triclinic SeF (P1); r2SCAN+rVV10; ΔHf -1.1 eV atom⁻¹
Zr2WTi2C5 (R3m), R3m order with 12% unlike pairs; PBEsol; ΔHf -0.7 eV atom⁻¹
monoclinic C₁₄H₁₄Cl₂N₂O₄Pt (C2/c); r2SCAN+rVV10; ΔHf -0.3 eV atom⁻¹
monoclinic InGa₃Sb₂As₂ (Pm); HSE06; ΔHf -0.3 eV atom⁻¹
tetragonal TiTaNiAu (P4mm); PBEsol; ΔHf -0.4 eV atom⁻¹
orthorhombic Cs₂Rb₂K₃NaS₄ (Fmm2); AM05; ΔHf -1.0 eV atom⁻¹
V5Ru (Cmmm); RPA@r2SCAN; ΔHf -0.2 eV atom⁻¹
C15 GdFe2 (Fd-3m); r2SCAN+rVV10; ΔHf 0.0 eV atom⁻¹; vs measured: formation enthalpy -34.79 kJ/mol (298 K, solution calorimetry in molten Al)
monoclinic Mo₂NiPt₈ (C2/m); r2SCAN; ΔHf -0.2 eV atom⁻¹
orthorhombic Pb₃SeO₄I₂ (Amm2); MS-B86bl; ΔHf -0.7 eV atom⁻¹
GaAl4Sb5 (Imm2); r2SCAN; ΔHf -0.3 eV atom⁻¹
orthorhombic Cd₃ZnO₄ (Pmn2₁); r2SCAN; ΔHf -1.3 eV atom⁻¹
trigonal SbSiTe₃ (P3̄1m); HSE06+D3; ΔHf -0.1 eV atom⁻¹
tetragonal Cd₂GeSiAs₄ (I4̄); PET-MAD-S 1.6 (machine-learned potential); ΔHf -0.2 eV atom⁻¹
PdNiP (P-62m); PBEsol; ΔHf -0.5 eV atom⁻¹
rhombohedral Rb₂KEuCl₆ (R3̄m); r2SCAN+rVV10; ΔHf -2.3 eV atom⁻¹
cotunnite-type calcium hydride; OFR2; ΔHf -0.6 eV atom⁻¹; vs measured: formation enthalpy -188.7 kJ/mol (orthorhombic, 298 K)
tetragonal TiTe₄ (P4/mcc); r2SCAN+rVV10; ΔHf -0.5 eV atom⁻¹
monoclinic Na₂Pb₃HfS₆ (C2/m); r2SCAN; ΔHf -1.2 eV atom⁻¹
Ag2SiTeO6 (R3); LDA (remark: doubtful: it includes the strain energy of another functional's geometry); ΔHf -1.5 eV atom⁻¹
VNiZn (Pmmn); r2SCAN; ΔHf -0.1 eV atom⁻¹
Mg9Ag6Sb8 (F-43m); r2SCAN; ΔHf -0.3 eV atom⁻¹
monoclinic K₃MnCr₂Se₆ (C2/m); r2SCAN; ΔHf -1.1 eV atom⁻¹
orthorhombic ZnCrN₂ (Pna2₁); r2SCAN; ΔHf -0.4 eV atom⁻¹